{"formula": "CuZn6Al2", "sg": "C2/m", "xc": "r²SCAN", "E_form [eV per atom]": 0.01}
{"formula": "ScFeRh2", "sg": "Fm-3m", "xc": "r²SCAN", "ωp [eV]": 3.99, "√⟨v_F²⟩ [×10⁵ m/s]": 4.58, "figure of merit ρ0λ [×10⁻¹⁶ Ω m²]": 17.2, "transport spin polarization Pt [%]": 41}
{"formula": "TiSe2 (titanium diselenide)", "sg": "P6_3mc", "xc": "SCAN+rVV10", "volume [Å³ per atom]": 22.5, "lab value": "TiSe2 (P-3m1): volume = 21.60 Å³/atom (diffraction)"}
{"formula": "KLaP4O12 (potassium lanthanum tetraphosphate)", "sg": "P2_1", "xc": "r²SCAN", "remark": "signs depend on the cell's orientation", "e14 [C/m²]": 0.12, "e16 [C/m²]": -0.03, "e21 [C/m²]": 0.14, "e22 [C/m²]": 0.35, "e23 [C/m²]": 0.00, "e25 [C/m²]": 0.10}
{"formula": "SrGe2B2O8", "sg": "Pnma", "xc": "HSE06", "calculated Eg^dir [eV]": 5.94, "calculated band gap in the presence of spin-orbit coupling [eV]": 5.94}
{"formula": "Fe14CoSi", "sg": "Cmmm", "xc": "r2SCAN with spin–orbit coupling", "spin part of the magnetisation [T]": 2.40}
{"formula": "claudetite (diarsenic trioxide)", "case": "at 300 K", "xc": "r2SCAN+rVV10", "frequency ω at which the normalized cumulative κL of 100 nm grains reaches 50% [cm^-1]": 52, "frequency ω at which the normalized cumulative κL of 100 nm grains reaches 90% [cm^-1]": 487}
{"formula": "LiTl4I5", "sg": "R-3m", "xc": "r2SCAN with spin–orbit coupling", "hole-band spin splitting [meV]": 0.00, "valence-band spin-splitting constant [eV Å]": 0.00, "conduction-band spin splitting [meV]": 0.00, "conduction band spin splitting parameter αc [eV Å]": 0.00}
{"formula": "Am(NO3)(SO4)·3H2O", "sg": "P2_1/m", "xc": "r2SCAN+rVV10", "first-neighbor distance r(H–O) [Å]": 0.97, "first-neighbor distance r(N–O) [Å]": 1.23, "first-neighbor distance r(S–O) [Å]": 1.47, "first-neighbor distance r(Am–O) [Å]": 2.41}
{"formula": "BaSrCl4", "sg": "R-3m", "case": "I_Cl (10-fold site), 1 in 16", "xc": "r²SCAN", "lattice parameter along the a axis [Å]": 5.153, "⟨d⟩ from the doped site to its 10 NNs [Å]": 3.511, "atomic volume change ΔΩ/Ω0 [%]": 3.406}
{"formula": "SrB2O4 (strontium metaborate)", "sg": "P2_1/c", "case": "hole carriers", "xc": "HSE06 with spin–orbit coupling", "remark": "The holes are so heavy that they may hop rather than move in bands, which the calculation assumes", "Seebeck coefficient (1e+18 cm⁻³ doping, 900 K) [μV K⁻¹]": 865, "Seebeck coefficient (1e+19 cm⁻³ doping, 900 K) [μV K⁻¹]": 666, "Seebeck coefficient (1e+20 cm⁻³ doping, 900 K) [μV K⁻¹]": 468, "Seebeck coefficient (1e+21 cm⁻³ doping, 900 K) [μV K⁻¹]": 269}
{"formula": "WO(P2O7)", "sg": "C2/m", "case": "interstitial O, in the growth that favours it most", "xc": "r2SCAN+rVV10 with HSE06 band edges", "formation energy (EF = Eg/2) [eV]": 2.44}